Formula & Symmetry & System & experiment & Theory & Remark & Result \\
\hline
CsCuBr2Cl & I4/mmm, no. 139 & - & - & DFT-HSE06 & - & calculated bandgap energy 0.38 eV \\
Ti2PtCu2AuZn2 & P-4m2, no. 115 & - & - & DFT-r2SCAN & - & shear modulus μ 32.5 GPa; modulus of elasticity in tension 91.3 GPa; Poisson's ratio 0.41; density 10.7 g/cm3; bulk modulus (K) 160 GPa; universal anisotropy 9.7 \\
Cr2MoO6 & P42/mnm & at 300 K & - & r2SCAN+U & - & 3rd-order/2nd-order force ratio in percent for thermal displacements with classical statistics 14; percent of heat-carrying phonon scattering due to four-phonon processes 3; wave-like tunneling share of κ_L in percent 2 \\
CoPt2Al4 & R-3m & - & - & AM05 & - & formation energy -0.87 eV/atom \\
Ru2Ir & P63/mmc & wavelength: 633, thickness: 10 & - & PBEsol, from the optical spectrum & - & plasma frequency of the conduction electrons 8.25 eV \\
AuCuInGaTe2Se2 & P1, no. 1 & - & - & DFT-PBEsol & - & density 6.677 g/cm3; avg. NN distance r_NN 2.491 Å; lattice parameter along the a axis 6.000 Å; b 6.002 Å; unit-cell edge length c 7.261 Å; mean Te–neighbor distance (4 nearest neighbors) 2.669 Å \\
strontium manganese ruthenium oxide (Sr4MnRuO8) & Cmmm, no. 65 & - & - & r2SCAN+U & - & electron effective mass m_e* along the a direction 4.2 m₀; electron effective mass along c 4.5 m₀ \\
cadmium zinc selenide (CdZn7Se8) & F-43m, no. 216 & vacancy on the Se sublattice (V(Se)), 16e (0.87, 0.87, 0.87), under optimal growth conditions for forming this defect & - & r2SCAN with HSE06 band edges & further charges may be stable & defect formation energy with E_F halfway between the VBM and CBM 1.55 eV \\
AmNi2GeP & I4mm, no. 107 & - & - & DFT-r2SCAN & - & total DOS at the Fermi energy calculated with SOC 0.81 per eV per atom \\
Mo-Al compound MoAl3 & C2/m, no. 12 & - & - & r2SCAN+SOC & The undoped crystal's own electrons and holes change the coefficient by 10 μV/K or more up to 10²⁰ per cm³ at 300 K, up to 10²¹ at 600 K and up to 10²¹ at 900 K, and the second set's often at heavier doping and lower temperature too. Those values, of which some even have their sign reversed, hang on the overlap, and on giving electrons and holes the same relaxation time. HSE06 gives these bands a gap of 0.09 eV & intrinsic thermopower along the third most conductive direction at 300 K 140 uV/K; intrinsic thermopower along the third most conductive direction at 600 K 90 uV/K; intrinsic thermopower along the third most conductive direction at 900 K 29 uV/K \\
monoclinic Ga2O3 & - & Al–N complex (Al(Ga)–N(O)) & - & DFT-HSE06 & Al_Ga–N_O(+5) may not be converged; the host may rearrange around Al_Ga–N_O(+5); shallow levels aren't counted & most positive stable charge state 5 e \\
Ta-Nb-W compound TaNb6W5 & Immm, no. 71 & - & - & DFT-r2SCAN & - & ħω_p 7.09 eV; root mean square (RMS) electron velocity on the Fermi surface 6.33 ×10⁵ m/s; resistivity–mean free path product (ρλ) 6.91 ×10⁻¹⁶ Ω m²; minimum plasma energy ħω_p 6.69 eV; largest principal value of ω_p 7.80 eV; product of resistivity and electron mean free path along the most favourable axis 5.87 ×10⁻¹⁶ Ω m² \\
AlPSe4 & P-42c, no. 112 & evaluated at temperature T = 300 K & - & r2SCAN+rVV10 & - & a-axis κ_ph within one 100 nm crystallite 2.2 W m-1 K-1; grain-interior phonon thermal conductivity parallel to b at 100 nm grain size 2.2 W m-1 K-1; grain-interior phonon thermal conductivity parallel to c at 100 nm grain size 0.45 W m-1 K-1 \\
Cr-Ni-Al compound CrNi15Al4 & P4/mmm, no. 123 & - & - & r2SCAN+SOC & - & magnetization due to electron spin 0.08 T \\
SrMgCr(PO4)2 & P-1, no. 2 & - & - & r2SCAN+U & - & energy above the convex hull 30 meV/atom; density 3.81 g/cm3 \\
copper zinc oxide (Cu2ZnO4) & Fd-3m, no. 227 & - & - & GW (G0W0@r2SCAN) & - & abs(E_VBM↑ − E_VBM↓) 0.56 eV; absolute energy difference between the majority- and minority-spin CBMs 2.72 eV; Z factor at the valence band edge 0.68; quasiparticle renormalization factor Z at the CBM 0.67 \\
Te2O5 & P21, no. 4 & evaluated at temperature T = 300 K & - & DFT-r2SCAN & - & median mean free path of heat-carrying phonons 51 nm; median v_g of heat-carrying phonons 2.4 km s⁻¹; median heat-carrier lifetime 20 ps \\
cesium lithium gold fluoride (Cs2LiAu3F12) & R-3, no. 148 & - & - & DFT-r2SCAN & - & calculated minimum direct energy gap 2.99 eV; calculated E_gap with SO coupling 2.83 eV \\
trigonal Te & P3121, no. 152 & - & - & r2SCAN+rVV10 & - & u_rms of Te along c at 298 K 0.112 Å; rms vibrational amplitude of tellurium in a direction perpendicular to c at 298 K 0.128 Å \\
Ta-Mo compound Ta2Mo & C2/m, no. 12 & Fe substitutional on Mo (Fe(Mo)), substituted fraction x = 1/12 & - & DFT-HSE06 & - & near-Fermi-level density of states (DOS, window half-width ≈ 0.4 eV) 0.615 states/eV per atom \\
strontium tin germanide (Sr2SnGe3) & Pnma, no. 62 & - & - & DFT-r2SCAN & - & EFG V_zz (Sn) -2.75 ×10²¹ V/m²; tin electric field gradient (EFG) asymmetry parameter 0.91 \\
osmium selenide (OsSe2) & Pa-3, no. 205 & - & volume 17.52 Å³/atom (diffraction) & optB86b-vdW & - & atomic volume 17.9 Å³/atom \\
K2Pt(CN)4 & Pccn & - & - & DFT-r2SCAN & - & maximum phonon frequency 2221 cm⁻¹; mean vibrational frequency 484 cm⁻¹; Debye temperature θ_D from the average phonon frequency 928 K; maximum phonon gap 1634 cm⁻¹; zero-point vibrational energy 89.9 meV/atom; specific heat capacity at constant volume c_V (T = 298 K) 0.547 J/g·K \\
La5Si2P2(100) slab & Cmce, no. 64 & top layer P, then 2 La & - & r2SCAN+rVV10 & - & surface energy per unit area 0.93 J/m² \\
potassium silver yttrium chloride (KAgYCl6) & C2, no. 5 & - & - & r2SCAN+rVV10 & - & hole mass along the b-axis 3.0 m₀; m_h* (∥ a) 20 m₀ \\
Y2Co3ZnGe4 & P-4m2 & - & - & DFT-r2SCAN & - & N_4d(E_F) of Y in states/(eV·Y atom) 0.47; N_3d(E_F) of Co in states/(eV·Co atom) 0.85; N_3d(E_F) of Zn in states/(eV·Zn atom) 0.010; N_4s(E_F) of Ge in states/(eV·Ge atom) 0.019; N_4p(E_F) of Ge in states/(eV·Ge atom) 0.24 \\
TiNBr/PbFI heterobilayer & - & - & - & r2SCAN+rVV10 with HSE06 band edges & - & barrier height for electrons going from the bottom layer to the top layer -1.16 eV \\
VF3·2H2O & P21/c, no. 14 & - & - & r2SCAN+U+rVV10 & - & B/G 1.37; longitudinal sound velocity v_L 4.77 km s⁻¹; transverse elastic wave velocity v_t 2.90 km s⁻¹; mean sound velocity v_m 3.21 km s⁻¹; characteristic Debye temperature Θ 459 K; minimum lattice contribution to the thermal conductivity 1.4 W m-1 K-1 \\
Cu2O & Cmcm & - & Cu2O (Pn-3m): formation enthalpy -40 kcal/mol, or -0.578 eV/atom & DFT-r2SCAN & - & formation energy -0.39 eV/atom \\
zirconium niobium nitride (ZrNb5N6) & P-6m2, no. 187 & - & - & DFT-HSE06 & - & calculated bandgap energy 0.00 eV \\
Ca3Al2Hf2SiO12 & I41/acd, no. 142 & site: Ca2 & - & r2SCAN+U, at the ground state's structure & - & estimated energy separation from the Ce³⁺ 5d state to the conduction band minimum 0.98 eV \\
Cu2MgSnS4 & I-42m & - & - & DFT-r2SCAN & - & density 4.00 g/cm3; energy above the convex hull of competing phases 20 meV/atom \\